* monoclinic SbAlPAs (No. 9): LDA min. optical phonon freq. at Γ (imag. as negative) 66.76 cm^-1
* SrCaNiGa (R3m): PBEsol min. optical phonon freq. at Γ (imag. as negative) 81.96 cm^-1, basal-plane ρe-ph at room temperature 25.04 μΩ·cm, phonon-limited resistivity along the c axis at room temperature 31.11 μΩ·cm, electron-phonon coupling parameter 0.495, electronic mean free path ℓ at room temperature 6.136 nm
* tetragonal ScZrV2Sb2 (No. 107): r2SCAN min. optical phonon freq. at Γ (imag. as negative) 101.2 cm^-1
* beta-selenium dioxide, (001) plane strained biaxially by -0.8%: HSE06+D3(BJ) min. optical phonon freq. at Γ (imag. as negative) 46.09 cm^-1
* monoclinic PtNiS4 (No. 10): HSE06+D3(BJ) min. optical phonon freq. at Γ (imag. as negative) 155.6 cm^-1
* triclinic ZnPbSn2P3Sb (No. 1): GAM min. optical phonon freq. at Γ (imag. as negative) 54.92 cm^-1
* orthorhombic Ga2Al2N3As (No. 35): MACE-MPA-0 (machine-learned potential) min. optical phonon freq. at Γ (imag. as negative) 109.3 cm^-1
* K2PdS2 (Cmc21): PBEsol min. optical phonon freq. at Γ (imag. as negative) 24.37 cm^-1, direction-averaged optical dielectric constant 5.614, direction-averaged n(0) 2.369
* tetragonal BeCu2SnTe4 (No. 121): r2SCAN min. optical phonon freq. at Γ (imag. as negative) 57.29 cm^-1
* cubic MnCoNiCd (No. 216): r2SCAN min. optical phonon freq. at Γ (imag. as negative) 180.2 cm^-1
* tetragonal SrCu2O2 (No. 141), uniaxial strain ∥ [001]: +2%: PBEsol min. optical phonon freq. at Γ (imag. as negative) 51.18 cm^-1, direction-averaged optical dielectric constant 6.248, direction-averaged n(0) 2.500, birefringence n∥ − n⊥ relative to the optic axis -0.114
* orthorhombic Au7AgPdSn3 (No. 44): PET-OMat-S (machine-learned potential) min. optical phonon freq. at Γ (imag. as negative) 20.74 cm^-1
* monoclinic As2Se3 (arsenic triselenide) (No. 12): MACE-MPA-0+D3(BJ) (machine-learned potential) min. optical phonon freq. at Γ (imag. as negative) 44.95 cm^-1
* rhombohedral ordered GaP0.6Sb0.4 (No. 160): PBEsol min. optical phonon freq. at Γ (imag. as negative) 35.83 cm^-1
* ramsdellite-type titanium dioxide, pressure: 20 GPa: PET-OMAD-S (machine-learned potential) min. optical phonon freq. at Γ (imag. as negative) 144.1 cm^-1
* orthorhombic Ga3PSb2 (No. 44): PBEsol min. optical phonon freq. at Γ (imag. as negative) 51.47 cm^-1, average κL at room temperature 17.88 W/(m K), lattice thermal conductivity (κxx + κyy + κzz)/3 at room temperature with one isotope per element 18.33 W/(m K)
* trigonal PdTe2 (palladium ditelluride) (No. 164): rVV10 min. optical phonon freq. at Γ (imag. as negative) 68.62 cm^-1
* C40 tantalum digermanide, shear strain of +1.5% between the [0001] and [1-100] directions: r2SCAN min. optical phonon freq. at Γ (imag. as negative) 73.36 cm^-1
* trigonal CaZn2P2 (No. 164), uniaxial strain ∥ [11-20]: +4.5%: r2SCAN min. optical phonon freq. at Γ (imag. as negative) 88.51 cm^-1, average κL at room temperature 5.237 W/(m K), 300 K lattice thermal conductivity (LTC) transverse to the c axis 5.676 W/(m K), lattice thermal conductivity κL along c at room temperature 4.359 W/(m K), lattice thermal conductivity (κxx + κyy + κzz)/3 at room temperature with one isotope per element 5.375 W/(m K); vs observed: unstrained CaZn2P2 (P-3m1): thermal conductivity 3.3 W/(m K) (295 K, experimental lattice thermal conductivity)
* tetragonal HfZr4Au (No. 123): PET-OMAD-S (machine-learned potential) min. optical phonon freq. at Γ (imag. as negative) 52.76 cm^-1
* hexagonal Al (aluminum) (No. 191): EAM (force field) min. optical phonon freq. at Γ (imag. as negative) 33.32 cm^-1
* monoclinic YScAl2N4 (No. 12), (010) plane strained biaxially by +1.2%: r2SCAN min. optical phonon freq. at Γ (imag. as negative) 171.9 cm^-1, direction-averaged optical dielectric constant 7.165, direction-averaged n(0) 2.677
* cubic Nb15Al (No. 221): MACE-MPA-0 (machine-learned potential) min. optical phonon freq. at Γ (imag. as negative) 97.32 cm^-1
* tetragonal CuGaSn (No. 129): PBEsol min. optical phonon freq. at Γ (imag. as negative) 58.74 cm^-1, basal-plane ρe-ph at room temperature 8.965 μΩ·cm, phonon-limited resistivity along the c axis at room temperature 11.96 μΩ·cm, electron-phonon coupling parameter 0.533, electronic mean free path ℓ at room temperature 10.22 nm